[HSE12] cubic NbOsAs in #216: volume per atom = 17.5 Å³ per atom
[r²SCAN+U+rVV10] monoclinic C6H12CaMnO12 in #15: O 2p PDOS per atom integrated over occupied states = 4.9, oxygen 2p band centre (filled states only, valence band top at zero) = -4.56 eV
[r2SCAN meta-GGA] monoclinic Mg16Al13 in #8: average QTAIM charge of Mg = 1.39 e, average QTAIM charge of Al = -1.71 e
[r2SCAN meta-GGA] tetragonal Rb2BaBi2O7 in #139: D(E_F) with spin-orbit interaction = 0.19 per eV per atom
[r2SCAN meta-GGA] Ce2HfVN5 in Cmc21: ρλ along the worst axis = 130 ×10⁻¹⁶ Ω m², transport spin polarization P_t = 5 %
[r²SCAN+rVV10] cubic uranium monobismuthide (UBi) in #221: volume per atom = 28.0 Å³ per atom [measured: UBi (Fm-3m): volume = 32.22 Å³/atom (diffraction)]
[r2SCAN meta-GGA] SrCaCu4Ge2 in P-6m2: bare intraband plasma frequency ħω_p = 4.88 eV, minimum unscreened plasma energy over polarizations = 2.73 eV, lowest bulk plasmon energy = 12.52 eV, quasi-static Q_LSPR (−ε_1/ε_2) at 633 nm = 0.38, solar absorptance of an opaque sample = 44 %, luminous transmittance of a 10 nm thick film = 40 %
[r²SCAN+rVV10] FrYZnSe3 in Cmcm: shortest Zn–Se distance = 2.43 Å, shortest Y–Se distance = 2.86 Å, shortest Fr–Se distance = 3.68 Å
[r2SCAN meta-GGA] tetragonal Pt3AgGa2 in #123: Pt 5d partial density of states at the Fermi level per eV per Pt atom = 0.30, Ag 4d partial density of states at the Fermi level per eV per Ag atom = 0.057, Ga 4s partial density of states at the Fermi level per eV per Ga atom = 0.098, Ga 4p partial density of states at the Fermi level per eV per Ga atom = 0.23
[r2SCAN meta-GGA] orthorhombic Y3IrPt2In2Sn in #38: real dielectric function ε_1(633 nm) = 8.8, imaginary dielectric function ε_2(633 nm) = 16
[DFT (PBEsol)] orthorhombic Ti2TaAl3 in #65: E_f = -0.36 eV atom⁻¹
[PET-OMat (a learned potential that was trained on PBE), at its own relaxed structure and not DFT's] tetragonal TlSe in I4/mcm: E_f = -0.29 eV atom⁻¹ [measured: formation enthalpy = -14.65 kcal/mol (298 K)]